We ran r2SCAN+rVV10 on epsilon-iron(III) oxyhydroxide (Pmn2_1) and found that its B_0 is 145 GPa. When it is measured, the bulk modulus is 135 GPa (synchrotron X-ray diffraction).
When B3N2As (I-4m2) is calculated with PET-OMAD-S (machine-learned potential), the B_0 is 248 GPa.
We ran r2SCAN+rVV10 on barium hydride iodide (P4/nmm) and found that its B_0 is 30 GPa.
When Cd3HgS4 (P-43m) is calculated with DFT-PBEsol, the B_0 is 62 GPa.